{"compound": "HfPd7", "space_group": "Fm-3m", "method": "r2SCAN", "states at Fermi level with spin-orbit coupling [per eV per atom]": 0.72}
{"compound": "WB4", "space_group": "P6_3/mmc", "system": "pH: 7", "method": "a Pourbaix diagram (r2SCAN, with tabulated energies of ions and oxides)", "driving force to decompose in water at pH 7 and 1.23 V [eV per atom]": 6.77, "share of its atoms other than O and H that dissolve or leave as gas at pH 7 and 1.23 V [%]": 100, "volume of the solids with oxygen that it turns into at pH 7 and 1.23 V, over its own": 0.0}
{"compound": "ReSi18N30H11", "space_group": "P1", "method": "r2SCAN", "volume [Å³/atom]": 10.2}
{"compound": "La2O3", "space_group": "R-3c", "system": "evaluated at temperature T = 600 K", "method": "r2SCAN", "frequency below which heat is carried in 100 nm grains (50%) [cm-1]": 61, "frequency below which heat is carried in 100 nm grains (90%) [cm-1]": 160}
{"compound": "Ag2SbS3", "space_group": "Imm2", "method": "r2SCAN+rVV10", "wavelength (dip in reflectance) [nm]": 520, "reflectance (dip in reflectance) [%]": 22}
{"compound": "Zn2Mg2STe3", "space_group": "Pmm2", "system": "uniaxially strained by +3% along [100]", "method": "PET-MAD-S 1.6 (machine-learned potential)", "volume [Å³/atom]": 28.6}
{"compound": "Sn8Fe", "space_group": "P-62m", "method": "SG4", "volume [Å³/atom]": 24.0}
{"compound": "Zn4V3", "space_group": "P6/mmm", "method": "HSE06", "remark": "without LO-TO splitting", "highest zone-center phonon [cm-1]": 255}
{"compound": "HfZnTeO6", "space_group": "P-31c", "method": "HSE06", "theoretical least direct gap [eV]": 4.16, "theoretical band gap with spin-orbit coupling [eV]": 4.12, "theoretical least direct gap with spin-orbit coupling [eV]": 4.17}
{"compound": "Nb4Gd3O3", "space_group": "Cm", "method": "r2SCAN", "remark": "the magnetic order is undecided", "largest atomic moment [μB]": 7.72, "magnetisation [T]": 0.64, "size of the spin polarisation at Fermi level [%]": 5, "lead of parallel spins over the best other order [meV per magnetic atom]": -3}
{"compound": "Pt2Mo", "space_group": "Cmcm", "method": "r2SCAN", "quadrupole coupling size (Mo) [MHz]": 0.812}
{"compound": "IrCa2Ba", "space_group": "Cmcm", "method": "r2SCAN+rVV10", "field gradient Vzz (Ba) [×10²¹ V/m²]": -3.44, "quadrupole coupling size (Ba) [MHz]": 19.6, "highest NQR line (Ba) [MHz]": 9.83, "field gradient Vzz (Ca) [×10²¹ V/m²]": 1.90, "field gradient's asymmetry (Ca)": 0.16}
{"compound": "Pt2CrTe2", "space_group": "R3m", "method": "r2SCAN", "formation energy [eV/atom]": -0.14}
{"compound": "Ga2Co3B2", "space_group": "Cmmm", "method": "MACE-MPA-0 (machine-learned potential)", "volume [Å³/atom]": 9.9}
{"compound": "GaMnCe3S7", "space_group": "P6_3", "method": "r2SCAN", "energy above hull [meV/atom]": 0.0, "cohesive energy [eV/atom]": 5.12, "density [g/cm³]": 4.73}
{"compound": "CdSb2O6", "space_group": "P-31m", "method": "HSE06", "theoretical least direct gap [eV]": 3.87}